Simulation summary

r²SCAN run on gadolinium gallium garnet (Gd3Ga5O12) (remark: without LO-TO splitting) finished: top zone-centre optical mode = 734 cm-1; vs measured: highest zone-centre phonon 740.4 cm⁻¹ (295 K, Raman)
r²SCAN run on ZrMo2N [P4/nmm], on the lattice of ZrNb2N (remark: without LO-TO splitting) finished: top zone-centre optical mode = 477 cm-1
r²SCAN run on chalcopyrite BeSiN2 [I-42d], at 10 GPa (remark: without LO-TO splitting) finished: top zone-centre optical mode = 939 cm-1
WC run on BaPb2MgO [P4/mmm] (remark: without LO-TO splitting) finished: top zone-centre optical mode = 346 cm-1
HSE run on anti-ReO3 copper nitride, +1.5% uniaxial strain along [111] (remark: without LO-TO splitting) finished: top zone-centre optical mode = 664 cm-1; vs measured: Cu3N (cubic anti-ReO3, Pm-3m): highest zone-centre phonon 629.1 cm⁻¹ (film, FTIR reflectivity and transmissivity)
HSE run on cubic MgZr3N4 [Pm-3m, no. 221] (remark: without LO-TO splitting) finished: top zone-centre optical mode = 540 cm-1
PBEsol+U run on monoclinic AgSb2O6 [C2/m, no. 12] (remark: without LO-TO splitting) finished: top zone-centre optical mode = 637 cm-1
r²SCAN run on gamma2-Mn5Al8 (remark: without LO-TO splitting) finished: top zone-centre optical mode = 405 cm-1
PBEsol+U run on double perovskite Sm2MgIrO6 (remark: without LO-TO splitting) finished: top zone-centre optical mode = 685 cm-1
GGA-PBEsol run on TaPt2Al2Ge [I4/mmm] (remark: without LO-TO splitting) finished: top zone-centre optical mode = 335 cm-1
MACE-MPA-0 (machine-learned potential) run on NiInSn [I4/mmm], on the lattice of NiAuSn (remark: without LO-TO splitting) finished: top zone-centre optical mode = 217 cm-1
PET-OMat-S (machine-learned potential) run on Mo2N [R-3m] (remark: without LO-TO splitting) finished: top zone-centre optical mode = 541 cm-1
MACE-MPA-0 (machine-learned potential) run on tetragonal MoCo [P4/mmm, no. 123], on the lattice of MoIr (remark: without LO-TO splitting) finished: top zone-centre optical mode = 132 cm-1
HSE run on hexagonal ditungsten nitride [P63/mmc, no. 194], +4.5% biaxial strain in the (10-10) plane (remark: without LO-TO splitting) finished: top zone-centre optical mode = 516 cm-1
GGA-PBEsol run on In2AlP2As [P3m1] (remark: without LO-TO splitting) finished: top zone-centre optical mode = 421 cm-1
r2SCAN+rVV10 run on Pd(AsF6)2 [P-1] (remark: without LO-TO splitting) finished: top zone-centre optical mode = 767 cm-1